Calculated properties

Task: estimate the DFT (PBEsol) result for ScHfTaO6 in P4_2nm (+3% uniaxial strain along [100]).
Answer: atomic volume 12 Å^3/atom

Task: estimate the DFT (PBEsol) result for Ga2AlTe4 in C2 (remark: doubtful: the cells may differ in a second way, such as a distortion that only some of them made, so their differences needn't come from the stated change).
Answer: atomic volume 30 Å^3/atom

Q: What does r2SCAN meta-GGA give for Cs3RhH6 in Fm-3m?
A: The atomic volume is 19 Å^3/atom.

Task: estimate the HSE06 hybrid DFT result for Y2FeZnC in P4/mmm (+2.4% uniaxial strain along [110]).
Answer: atomic volume 18 Å^3/atom

Q: What does r2SCAN+rVV10 give for Ca2CdO3 in I4/mmm?
A: The atomic volume is 13 Å^3/atom.

Q: What does r2SCAN+U give for FeVO4 in I4_1md?
A: The atomic volume is 10 Å^3/atom.
As measured, FeVO4 (Cmcm) has a volume of 11.86 Å³/atom (diffraction).

Task: estimate the r2SCAN+rVV10 result for NH4BAsO4F in Cc.
Answer: atomic volume 9 Å^3/atom
Measurements on it find a volume of 9.57 Å³/atom (293 K, diffraction).

Q: What does r2SCAN meta-GGA give for TeO2 in C2 (remark: doubtful: it relaxed to a cell whose proportions differ from the given one's by over 8%)?
A: The atomic volume is 16 Å^3/atom.
In the lab, TeO2 (P41212) shows a volume of 14.70 Å³/atom (diffraction).

Task: estimate the r2SCAN meta-GGA result for CaGe2Bi2 in P-1.
Answer: atomic volume 28 Å^3/atom

Task: estimate the DFT (PBEsol) result for Ca2Pt3Au in R-3m.
Answer: atomic volume 19 Å^3/atom

Q: What does WC give for InGaAsBi in I2_12_12_1?
A: The atomic volume is 30 Å^3/atom.

Task: estimate the r2SCAN meta-GGA result for NbRu3C in Pm-3m.
Answer: atomic volume 13 Å^3/atom

Q: What does r2SCAN meta-GGA give for BeZnSb4 in P4_1?
A: The atomic volume is 29 Å^3/atom.

Q: What does r2SCAN meta-GGA give for Na2CaF4 in I4_1/amd?
A: The atomic volume is 13 Å^3/atom.

Q: What does r2SCAN meta-GGA give for Sr2CoAl2O6 in C2/m?
A: The atomic volume is 13 Å^3/atom.

Task: estimate the r2SCAN meta-GGA result for WRu8 in I4/mmm.
Answer: atomic volume 14 Å^3/atom